Compound & Space group & Case & measured & Functional & Average volume per atom [Å³/atom] \\
\hline
BeGa2N2 & P3m1 & - & - & DFT-r2SCAN & 10.9 \\
LaScSi & I4/mmm & - & - & PET-OMAD-S (machine-learned potential) & 24.3 \\
Au4ZrS4 & I-42m & - & - & SevenNet-0 (machine-learned potential) & 24.7 \\
Tl6I5Br & C2/m & - & - & r²SCAN+rVV10 & 40.9 \\
SrY2O4 & Fd-3m & - & SrY2O4 (Pnma): volume = 14.58 Å³/atom (diffraction) & DFT (LDA) & 15.9 \\
TaTiCoIn & P4mm & - & - & PET-OMat-S (machine-learned potential) & 16.6 \\
Na2BaNpCl8 & P2/m & - & - & r²SCAN+rVV10 & 29.7 \\
Ta3Al3Bi4 & Cm & - & - & r²SCAN+rVV10 & 24.1 \\
Ti2.25Ta0.75Ge & I-4 & disordered solid solution & - & DFT-r2SCAN & 16.8 \\
TlCrSnS4 & Pm & - & - & r²SCAN+rVV10 & 24.2 \\
ordered W0.625Mo0.375 & Im-3m & - & - & EAM (force field) & 15.9 \\
Fe7Co & Im-3m & - & - & DFT-r2SCAN & 11.6 \\
3R-NbSe2 & - & +1% isotropic strain within the (0001) plane & unstrained NbSe2 (R3m): volume = 21.62 Å³/atom (diffraction) & optB88-vdW & 23.4 \\
NbZn2Al & P3m1 & - & - & DFT-r2SCAN & 15.2 \\
ZrAsF & P21/c & - & - & r²SCAN+rVV10 & 17.0 \\
AuAg & I41/amd & optimized from an orthorhombic Fddd starting geometry & - & WC & 17.1 \\